Simulation summary

Q: What does DFT-r2SCAN give for the Ti-Rh-Zn compound Ti4RhZn (P4/mmm)?
A: The mean Bader basin volume (Rh) is 21.2 Å³ and the mean Bader basin volume (Zn) is 19.3 Å³.

Q: What does r2SCAN with HSE06 band edges give for oxygen-site nitrogen in pyrite-type ZnO2?
A: The emission width at 300 K (electron capture at charge 0) is 0.74 eV.

Q: What does r2SCAN with HSE06 band edges give for N on O's site in TiSnO4 (I41md) (site 8b at 0 0.2 0.24, in the growth that favours it most)?
A: The formation energy with Fermi level at valence band top (charge 0) is 3.00 eV and the formation energy with Fermi level at valence band top (charge -1) is 4.61 eV.

Q: What does r2SCAN0 give for Si-III (under an applied pressure of 2 GPa)?
A: The volume is 17.7 Å³ per atom.
As measured, Si (Ia-3) at ambient pressure has a volume of 18.26 Å³/atom (diffraction).

Q: What does DFT-r2SCAN give for Sm2O2Te (I4/mmm)?
A: The electron effective mass is 2.90 electron masses.

Task: estimate the DFT-r2SCAN result for the Zr-Ti-W-Mo compound ZrTiW4Mo6 (C2/m) (using the ZrTiV4Mo6 cell parameters).
Answer: lowest optical phonon at the zone centre (negative if imaginary) 132.1 cm⁻¹

Q: What does DFT-r2SCAN give for Ga3VO7 (R3m) (+2% biaxial strain in the (11-20) plane)?
A: The lowest optical phonon at the zone centre (negative if imaginary) is 45.31 cm⁻¹, the mean electronic relative permittivity is 3.911 and the long-wavelength refractive index (mean over directions) is 1.978.

Q: What does r2SCAN with spin–orbit coupling give for electrons as charge carriers in cubic elpasolite Cs2KYF6?
A: The Seebeck coefficient at 900 K (doping 1e+18 per cm³) is -543 μV/K, the Seebeck coefficient at 900 K (doping 1e+19 per cm³) is -346 μV/K and the Seebeck coefficient at 900 K (doping 1e+20 per cm³) is -162 μV/K.

Q: What does DFT-r2SCAN give for the Li-Ir-Pt compound LiIrPt2 (Cmmm)?
A: The field gradient Vzz (Li) is 0.13 ×10²¹ V/m², the field gradient's asymmetry (Li) is 0.34, the quadrupole coupling size (Li) is 0.121 MHz and the highest NQR line (Li) is 0.062 MHz.

Task: estimate the r2SCAN+U result for the barium iron indium oxide Ba3Fe2InO8 (P-3m1).
Answer: field gradient Vzz (Fe) -6.36 ×10²¹ V/m², field gradient's asymmetry (Fe) 0.40, field gradient Vzz (In) -3.07 ×10²¹ V/m², field gradient's asymmetry (In) 0.13, quadrupole coupling size (In) 57.3 MHz and highest NQR line (In) 9.53 MHz

Q: What does r2SCAN+U+rVV10 give for the lithium tungsten bromide Li2WBr6 (R-3)?
A: The field gradient Vzz (Br) is 25.5 ×10²¹ V/m², the field gradient's asymmetry (Br) is 0.24, the quadrupole coupling size (Br) is 190 MHz and the highest NQR line (Br) is 96.0 MHz.

Q: What does DFT-r2SCAN give for Sc8InSe6S6 (P-3m1)?
A: The magnetic moment is 0.00 μB per atom.

Q: What does DFT-PBEsol give for the sodium strontium osmium oxide Na2SrOsO6 (Fm-3m)?
A: The lowest optical phonon at the zone centre (negative if imaginary) is -142.3 cm⁻¹ and the birefringence (extraordinary less ordinary index) is 0.000.

Task: estimate the DFT-r2SCAN result for TaNb3N (P2/m).
Answer: quadrupole coupling size (N) 0.818 MHz and highest NQR line (N) 0.750 MHz

Task: estimate the DFT-r2SCAN result for K3BeF5 (I4/mcm).
Answer: electronic permittivity 1.95, ionic permittivity 4.29, refractive index 1.40, birefringence 0.001, reflectance below the gap 0.027 and electronic polarisability 7.72 Å³ per formula unit

Task: estimate the DFT-HSE06 result for a titanium interstitial defect in amorphous ZrO2 (site-averaged) (remark: this method missed its lab check; a learned potential made the glass; only 3 of 6 sites gave a value).
Answer: vertical level above valence band (charge +3 to +2) 4.59 eV and vertical level below conduction band (charge +3 to +2) 0.63 eV

Task: estimate the DFT-r2SCAN result for ordered Mg1.5Zn0.5Ni (Fd-3m).
Answer: states at the Fermi level 0.62 per eV per atom

Task: estimate the DFT-PBEsol result for Z-phase TaCrN (P4/nmm) (+1.5% equibiaxial strain in (001)).
Answer: lowest optical phonon at the zone centre (negative if imaginary) 104.5 cm⁻¹

Task: estimate the DFT-r2SCAN result for Sr2Ir3InGa4 (P-4m2).
Answer: volume 20.0 Å³ per atom

Task: estimate the DFT-r2SCAN result for the (101) surface of marcasite-type RuTe2.
Answer: surface energy 0.74 J/m²

Q: What does r2SCAN+rVV10 give for K2NaSbCl6 (P21/c)?
A: The calculated least direct gap with spin-orbit coupling is 3.54 eV.

Task: estimate the rev-vdW-DF2 result for the scandium tantalum niobium germanide Sc2TaNbGe2 (P-4m2).
Answer: formation energy -0.60 eV per atom

Q: What does r2SCAN+rVV10 give for the potassium thallium zirconium telluride KTlZrTe3 (P21/m)?
A: The mean Bader basin volume (K) is 22.4 Å³, the mean Bader basin volume (Tl) is 30.9 Å³, the mean Bader basin volume (Zr) is 15.7 Å³ and the mean Bader basin volume (Te) is 44.6 Å³.

Q: What does DFT-r2SCAN give for the (10-10) surface of cadmium tin chloride CdSnCl6 (R-3) (9.0 Å thick film)?
A: The calculated smallest direct gap is 1.881 eV.